Calculations on γ-GaSe with DFT-HSE06 yield a computed band-gap energy of 1.84 eV. When it is measured, the band gap is 2.0 eV.

Calculations on tetragonal lutetium nickel germanide (LuNi2Ge2) (I4/mmm) with PBEsol+DMFT yield a max. long-lived d moment (PM state) of 0.080 μB, a max. instantaneous d moment of 0.986 μB and a quasiparticle mass renormalization of 1.206.

Calculations on monoclinic barium tantalum nitride (Ba2TaN3) (C2/c) with DFT-r2SCAN yield a high-frequency relative permittivity of 5.68, a lattice contribution to the permittivity ε_latt of 12.9, a refractive index (RI) of 2.38, a linear birefringence of 0.060, a reflectivity below the band gap of 0.167 and an αel of 17.7 Å³ per formula unit.

Calculations on holes in RbVO2(IO3)2 (P-1) with HSE06 + SOC (remark: The holes are so heavy that they may hop rather than move in bands, which the calculation assumes) yield a maximum power factor divided by relaxation time at room temperature of 3.7 ×10¹⁰ W/(m K² s), a maximum power factor divided by relaxation time at 600 K of 4.0 ×10¹⁰ W/(m K² s) and a maximum power factor divided by relaxation time at 900 K of 5.7 ×10¹⁰ W/(m K² s).

With DFT-PBEsol, we obtain for monoclinic Al3Ga3S6TeSe2 (Cm) a computed smallest direct gap of 0.682 eV.

With DFT-r2SCAN, we obtain for monoclinic sodium copper gold arsenide (Na4CuAuAs2) (C2/m) a main component Vzz of the EFG tensor at Na of -0.54 ×10²¹ V/m², an asymmetry parameter η of the Na EFG tensor of 0.32, a size of the Na NMR quadrupolar coupling CQ of 1.35 MHz, a highest pure quadrupole resonance frequency of sodium of 0.686 MHz, a main component Vzz of the EFG tensor at Cu of -7.56 ×10²¹ V/m² and an asymmetry parameter η of the Cu EFG tensor of 0.50.

Calculations on a-Zr0.56Ti0.44O2 with r2SCAN+rVV10 (remark: a learned potential made the glass) yield a minimum thermal conductivity κ_min at room temperature from the Cahill model of 1.1 W/(m·K), a high-temperature k_min from the Cahill model of 1.3 W/(m·K), a vL of 6.23 km s⁻¹ and a vT of 3.22 km s⁻¹.

With DFT-r2SCAN, we obtain for monoclinic NaNbO2F2 (P21/c) (at 300 K) a median group velocity of heat-carrying phonons along the direction of highest thermal conductivity of 2.3 km s⁻¹ and a τ_median of heat carriers along the axis of largest κ of 3.1 ps.